Calculated properties

r²SCAN predicts that LuRuGa2 (space group P21/m) has a ratio of absorption cross-section to particle volume for a small sphere suspended in water at wavelengths of 400 to 700 nm of 16 μm²/μm³ and a ratio of absorption cross-section to particle volume for a small sphere suspended in water at wavelengths of 700 to 1350 nm of 4.9 μm²/μm³.
r2SCAN+rVV10 with HSE06 band edges gives Nb on Ti's site in TiF4 (space group Pnma) (site 4c at 0.07 0.25 0.14) (remark: further charges may be stable) a no. of unpaired electrons for defect charge +1 of 0.00 and a no. of unpaired electrons for defect charge 0 of 1.
r²SCAN predicts that EuZn₁₃ (space group Fm3̄c, no. 226) has a mean atoms-in-molecules (AIM) basin volume for Eu of 21.1 Å3 and a mean atoms-in-molecules (AIM) basin volume for Zn of 15.2 Å3.
BEEF-vdW predicts that Na₂MnGe₂Se₆ (space group I4/mcm, no. 140) has a cell length a of 7.985 Å and a unit cell dimension c of 19.395 Å. In experiments on it, a = 7.772, c = 19.077 Å (153 K, diffraction).
r²SCAN predicts that Ca2RhGa2 (space group C2/m) has a volume per atom of 22 Å³/atom.
r²SCAN predicts that CuInPuS₃ (space group Cmcm, no. 63) has an E_above_hull of 118 meV atom⁻¹, a cohesive energy Ec of 4.18 eV atom⁻¹, a ρ of 6.12 g/cm3 and an E_form (SOC) of -1.111 eV atom⁻¹.
r2SCAN+U gives Ba₂CrNbO₆ (space group P6₃/mmc, no. 194) a minimum Nb–O interatomic distance of 1.95 Å, a minimum Cr–O interatomic distance of 1.96 Å and a minimum Ba–O interatomic distance of 2.75 Å.
r²SCAN gives NbZn₂Ga (space group P4/mmm, no. 123) an elastic tensor component C11 of 255 GPa, an elastic tensor component C12 of 91.2 GPa, an elastic tensor component C13 of 81.8 GPa, an elastic tensor component C33 of 243 GPa, an elastic tensor component C44 of 94.8 GPa and an elastic tensor component C66 of 92.1 GPa.
r²SCAN predicts that ZnGaAlSe₄ (space group I4̄, no. 82) has an elastic tensor component C11 of 70.8 GPa, an elastic tensor component C12 of 43.7 GPa, an elastic tensor component C13 of 30.7 GPa, an elastic tensor component C33 of 67.4 GPa, an elastic tensor component C44 of 33.8 GPa and an elastic tensor component C66 of 47.6 GPa.
r²SCAN predicts that In₂O (indium suboxide) (space group Pn3̄m, no. 224) has a volume per atom of 21 Å³/atom.
r²SCAN gives W₆AlGe (space group Pm3̄, no. 200) an imaginary part of the interband dielectric function at 3 eV of 23 and an imaginary part of the interband dielectric function at 5 eV of 16.
HSE predicts that Mg2YSi2 (space group P4/mmm) has a wavenumber of the lowest-lying optical phonon at the Brillouin zone centre (negative if imaginary) of 146.9 cm⁻¹.
HSE gives substitutional In on the Si site at the NiSi(010)/Si(001) interface (2D concentration of 1.69×10¹⁴ atoms per cm²) (remark: an idealized interface; the same calculation in r2SCAN failed its lab check) an energy on the substitutional site in the interior of Si relative to the main interface site of 1.24 eV, a site energy when replacing a host atom in the third silicon atomic layer, with the main interface site taken as zero of 0.83 eV, an energy change on moving the impurity from the main interface site to a substitutional site in the first silicon atomic layer of 0.00 eV and an energy change on moving the impurity from the main interface site to the Si site in the bulk of NiSi of 0.52 eV.
r2SCAN+U predicts that RbK₂Mn₂F₇ (space group I4/mmm, no. 139) has an average phonon frequency of the Rb atoms of 89 cm⁻¹, an average phonon frequency of the K atoms of 116 cm⁻¹, an average phonon frequency of the Mn atoms of 215 cm⁻¹ and an average phonon frequency of the F atoms of 220 cm⁻¹.
PET-OMat-S (machine-learned potential) predicts that NbNi₂Zn₃ (space group P4/mmm, no. 123) has a wavenumber of the lowest-lying optical phonon at the Brillouin zone centre (negative if imaginary) of 113.0 cm⁻¹.
r2SCAN+rVV10 predicts that Ca₃TeS₂ (space group P3̄m1, no. 164) has a shear modulus of elasticity of 37.4 GPa, a tensile modulus of 91.2 GPa, a Poisson's coefficient ν of 0.22, a ρ of 3.37 g/cm3, a bulk modulus B of 54.4 GPa and a universal anisotropy index A^U of 0.32.